Calculated properties

Formula, Space group, experiment, Method, V/N [Å^3/atom]
CaRuSn2, Cmcm, -, DFT-r2SCAN, 22.3
CaCo2O6, P-31m, -, DFT-r2SCAN, 11.2
C4H12N4O6, C2/c, "volume 8.91 Å³/atom (273 K, diffraction)", r²SCAN+rVV10, 8.3
Zr3Cu4Si4, Immm, -, DFT-r2SCAN, 15.2